Simulation summary

PBEsol run on HfZr2TiN4 [P4/mmm] finished: lowest zone-center optical phonon frequency (negative if imaginary) = 165.9 cm-1, ρ_ph(300 K) in the ab plane = 17.02 μΩ·cm, c-axis resistivity due to electron-phonon scattering at 300 K = 16.97 μΩ·cm, e-ph coupling constant = 0.823, mean free path of electrons at 300 K = 4.026 nm
GFN1-xTB (tight binding) run on GeC, sheet, two layers, parallel, C over Ge finished: binding energy per unit area between the two layers = 0.169 J m⁻²
PBEsol, quasi-harmonic to first order run on ScZr2C3 [P-3m1] finished: direction-averaged linear CTE at 300 K from PBEsol = 6.3 ppm/K, linear thermal expansivity α averaged from 300 K to 1000 K using the PBEsol functional = 7.6 ppm/K, PBEsol Grüneisen parameter γ at 300 K = 1.51, isochoric thermal pressure coefficient at 300 K calculated with the PBEsol functional = 3.82 MPa/K
r²SCAN+U run on FrFeF6 [R-3] (remark: the magnetic order is undecided) finished: largest local moment = 2.52 μB, saturation magnetization = 0.00 T, E(lowest non-FM order) − E(FM) = 0.0 meV per magnetic atom
HSE06 run on K4Te3 [R-3m] finished: computed direct gap E_g^dir = 2.04 eV
r2SCAN run on Ba3WO6 [Fm-3m] finished: formation energy per atom = -2.84 eV per atom
PBEsol run on barium monogermanide (BaGe) [Cmcm] finished: unit-cell parameter a = 4.989 Å, b = 11.94 Å, cell parameter along the c axis = 4.241 Å, crystal density = 5.519 g/cm³, ⟨d_NN⟩ = 3.004 Å; vs expt.: a = 5.057, b = 11.942, c = 4.299 Å (on the paper's own axes)
PBE, with polar phonons by Feynman's polaron run on Be4IBrF6 [Cm] finished: large-polaron mass m_pol (electrons) = 0.743 m_e
r2SCAN run on B2 TiZn [Pm-3m] finished: magnetic moment per atom = 0.00 Bohr magnetons per atom
TPSS run on Mg2Zn3O5 [R3m] finished: computed largest eigenvalue gap in the neighborhood of the Fermi level = 1.359 eV, computed highest occupied to lowest unoccupied eigenvalue gap = 1.359 eV; vs expt.: Zn0.6Mg0.4O (alloy, wurtzite, P63mc): optical gap = 4.35 eV (film, 298 K, direct-gap plot, excitonic edge, barrier layer, optical transmittance)
r²SCAN+U run on LiMgFeF6 [Cmm2] finished: magnetic moment per atom = 0.00 Bohr magnetons per atom
HSE06 run on gold cyanide (AuCN) [P6mm] finished: computed VBM–CBM gap = 1.84 eV
r²SCAN run on gallium-doped Si–28% Ge alloy grown at 700 °C with a dopant concentration of 10^19.5 cm⁻³ finished: log10 p (cm^-3) = 19.50, acceptor transition level relative to the VBM = 0.0310 eV, supersaturation (μ − μ_sat) = -0.264 eV
r²SCAN+U run on V2OCl2 [Fddd] finished: shear modulus = 33 GPa, Young's modulus = 85 GPa
r²SCAN+D4 run on cadmium iodate (Cd(IO3)2) [P21/c] finished: magnetic moment per atom = 0.00 Bohr magnetons per atom
rev-vdW-DF2 run on zinc-blende boron nitride finished: unit-cell parameter a = 3.620 Å, crystal density = 3.474 g/cm³, ⟨d_NN⟩ = 1.568 Å, minimum B–neighbor distance d_min = 1.568 Å; vs expt.: a = 3.616 Å (c-BN, 298 K, X-ray structural analysis), density = 3.4 g/cm³ (zincblende, technical-grade ceramic, approximate guide value)